Computed values

Formula & Space group & System & Theory & Remark & Result & measured \\
\hline
RbAg3Se2 & C2/m & - & r2SCAN & - & mean Rb Bader volume 28.9 Å³; mean Ag Bader volume 19.9 Å³; mean Se Bader volume 31.2 Å³ & - \\
Hf$_{6}$GaBi$_{2}$ & P-62m & - & r2SCAN & - & elastic stiffness constant C$_{11}$ 199 GPa; elastic stiffness constant C$_{12}$ 88.5 GPa; elastic stiffness constant C$_{13}$ 79.7 GPa; elastic stiffness constant C$_{33}$ 151 GPa; elastic stiffness constant C$_{44}$ 63.8 GPa & - \\
Gd2S3 & Pnma & at 300 K & r2SCAN & - & lattice thermal conductivity 2.5 W/(m·K); phonon thermal conductivity of the isotopically pure crystal 2.5 W/(m·K); κ$_{L}$ at 100 nm grain size 1.9 W/(m·K); lattice thermal diffusivity (D$_{lat}$) 1.4 mm²/s; isochoric volumetric heat capacity 1.73 MJ/(m³ K); C$_{v}$-weighted anharmonic phonon linewidth as % of frequency 2.2 & - \\
In7Te & Fm-3m & - & r2SCAN+rVV10 & - & net magnetization 0.00 μB/atom & - \\
MnFe$_{3}$In$_{2}$O$_{9}$ & Cmcm & - & r2SCAN+U+rVV10 & - & shear modulus 72 GPa; Young's modulus 191 GPa & - \\
NiGa2Te4 & P1 & at 600 K & r2SCAN+rVV10 & - & phonon frequency at 50% of cumulative κ$_{lat}$ (grain size 100 nm) 38 cm-1; phonon frequency at 90% of cumulative κ$_{lat}$ (grain size 100 nm) 68 cm-1 & - \\
C$_{2}$H$_{9}$GeNO & Pnma & - & r2SCAN+rVV10 & - & effective electron mass in the b direction 0.79 m0; electron effective mass m$_{e}$* along the a direction 0.91 m0; effective mass of electrons along the crystallographic c axis 1.1 m0 & - \\
SrTaF6 & R-3m & - & r2SCAN & - & Curie–Weiss θ -2.0 K & - \\
ZnP2 & Pna21 & - & PET-MAD-S 1.6 (machine-learned potential) & without LO-TO splitting & highest-frequency Γ mode without LO–TO splitting 455 cm-1 & - \\
BaZnCl4 & Pbcn & temperature: 300 & PBEsol & - & phonon contribution to the thermal conductivity along c at 300 K (Peierls–Boltzmann equation, GGA-PBEsol) 0.56 W/(m·K) & - \\
CsYHgSe3 & Cmcm & at 300 K & r2SCAN+rVV10 & - & median v$_{g}$ of heat-carrying phonons along the κ$_{max}$ direction 1.5 km/s; median lifetime of phonons carrying heat along the best-conducting direction 6.1 ps & - \\
AgHgAsS3 & Cc & - & TASK & - & computed electronic band gap 1.79 eV & band gap = 1.9 eV (powder) \\
Tl$_{2}$CrUCl$_{8}$ & P-1 & - & r2SCAN+U+rVV10 & - & principal EFG component V$_{zz}$ at the Tl site -6.29 ×10²¹ V/m²; electric field gradient asymmetry η at the thallium nucleus 0.96; principal EFG component V$_{zz}$ at the Cr site -3.21 ×10²¹ V/m²; electric field gradient asymmetry η at the chromium nucleus 0.82; Cr quadrupolar coupling magnitude 11.7 MHz; highest-frequency Cr NQR line 6.45 MHz & - \\
C$_{14}$H$_{10}$Br$_{3}$N$_{5}$O$_{4}$ & P-1 & - & r2SCAN+rVV10 & - & average Bader charge of C 0.57 e; average Bader charge of H 0.39 e; average Bader charge of O -1.26 e; average Bader charge of N -1.32 e; average Bader charge of Br -0.07 e & - \\
NbCo$_{2}$Sb & Fm-3m & - & PBEsol & - & computed electronic band gap 0.00 eV & - \\
LaSc$_{5}$Zn$_{4}$ & P4/mmm & - & r2SCAN & - & La 5d PDOS at E$_{F}$ (states/eV/La atom) 1.26; La 4f PDOS at E$_{F}$ (states/eV/La atom) 0.16; Sc 3d PDOS at E$_{F}$ (states/eV/Sc atom) 1.17; Zn 3d PDOS at E$_{F}$ (states/eV/Zn atom) 0.020 & - \\